vdW-DF2 predicts that ordered Zn0.5Cd0.5Se (P-4m2) has a theoretical band-gap energy of 0.34 eV. When Zn0.5Cd0.5Se (alloy, F-43m) is measured, the band gap is 2.1 eV (experimental value quoted from Adachi's 2009 compilation).
HSE06 hybrid DFT predicts that the lead bromide PbBr3 (Fm-3m) has a theoretical band-gap energy of 0.19 eV.
HSEsol predicts that the silver copper chloride AgCuCl2 (P3m1) (P = 4 GPa) has a theoretical band-gap energy of 1.94 eV.
rev-vdW-DF2 gives Lu4O4TeSe (Cmmm) a theoretical band-gap energy of 1.23 eV.
GW (G₀W₀@PBE) gives rutile-type silicon(IV) oxide (uniaxially strained by +1% along [100]) a theoretical band-gap energy of 8.32 eV. When unstrained SiO2 (P42/mnm) is measured, the optical gap is 8.75 eV (single crystal, 290 K, optical absorption threshold).
GGA-PBE predicts that Yb2NiSi (R3m) has a theoretical band-gap energy of 0.00 eV.
DFT-LDA predicts that ordered InAs0.75Sb0.25 (P3m1) has a theoretical band-gap energy of 0.00 eV.
PBE0@PBE gives zinc blende carborundum (P = 15 GPa) a theoretical band-gap energy of 2.87 eV. Experimentally, SiC (3C, F-43m) at ambient pressure has a band gap of 2.36 eV (300 K).
GGA-PBE predicts that intermetallic Tb2RhSn2 (C2/m) (remark: 4f levels left out) has a theoretical band-gap energy of 0.00 eV.
GW (G₀W₀@r²SCAN) gives the yttrium bismuth telluride YBiTe3 (R-3m) (start: r²SCAN) a theoretical band-gap energy of 1.25 eV.
r²SCAN+rVV10 predicts that LiGaO2 (Pna21) has a theoretical band-gap energy of 3.94 eV. Experiment gives LiGaO2 (Pna21) a band gap of 5.2 eV.
GGA-PBE gives CaBr2 (calcium dibromide) (Pnnm) (in the unit cell of CaCl2) a theoretical band-gap energy of 4.37 eV.
r2SCAN meta-GGA gives TiGe3 (I4/mmm) a theoretical band-gap energy of 0.00 eV.
WC gives intermetallic PdPtNi6 (P4/mmm) a theoretical band-gap energy of 0.00 eV.
HSE06 hybrid DFT predicts that HgSCNCl (Pnma) has a theoretical band-gap energy of 3.55 eV.
HSE06@PBE gives cubic perovskite caesium magnesium fluoride a theoretical band-gap energy of 9.11 eV.
HSE06 hybrid DFT predicts that ScLiAs2O7 (C2) has a theoretical band-gap energy of 5.90 eV.
DD-RSH-CAM with spin-orbit coupling predicts that 2H-lead diiodide (P-3m1) has a theoretical band-gap energy of 2.53 eV. As measured, PbI2 (P-3m1) has a band gap of 2.3 eV.
HSE06 hybrid DFT predicts that PaO2Br (Cmcm) has a theoretical band-gap energy of 3.84 eV.
LAK gives Ti2AlN3 (P63mc) (on the lattice of In2AlN3) a theoretical band-gap energy of 0.00 eV.
GGA-PBEsol predicts that the sodium gallium nitride Na9Ga25N25 (P3m1) has a theoretical band-gap energy of 0.00 eV.
HSE06 hybrid DFT gives Sc2CuS3Cl (R-3m) a theoretical band-gap energy of 1.56 eV.
GW (G₀W₀@r²SCAN) gives defect chalcopyrite cadmium gallium telluride a theoretical band-gap energy of 2.27 eV.
r2SCAN meta-GGA predicts that KMnCrSe2 (Cccm) has a theoretical band-gap energy of 1.07 eV.
GFN1-xTB (tight binding) gives AlB7N8 (Imm2) (remark: doubtful: it relaxed to a cell whose proportions differ from the given one's by over 8%) a theoretical band-gap energy of 0.19 eV.
r²SCAN+rVV10 predicts that the cesium cadmium phosphide Cs4CdP2 (R-3m) has a theoretical band-gap energy of 0.95 eV.
r2SCAN meta-GGA predicts that WO3 (R3c) has a theoretical band-gap energy of 2.64 eV. When WO3 (P21/c) is measured, the band gap is 2.7 eV.
HSEsol gives zinc blende boron monophosphide (F-43m) (+2.25% [110]/[001] shear strain) a theoretical band-gap energy of 1.77 eV. Experimentally, unstrained BP (zinc blende, F-43m) has a band gap of 2.0 eV.
HSE06 hybrid DFT gives MnO2 (R-3m) a theoretical band-gap energy of 3.68 eV. Measurements on MnO2 (pyrolusite, P42/mnm) find a band gap of 0.25 eV.
HSE06 hybrid DFT gives Li2CaBeN2 (R-3m) a theoretical band-gap energy of 2.99 eV.
HSE06@PBE gives ZnGeN2 (zinc germanium dinitride) (R-3m) (under biaxial strain of -1.2% in the (0001) plane) a theoretical band-gap energy of 2.10 eV. Experiment gives unstrained ZnGeN2 (Pna21) a band gap of 3.2 eV.
HSE06 hybrid DFT gives RbCuTiTe3 (C2221) a theoretical band-gap energy of 1.40 eV.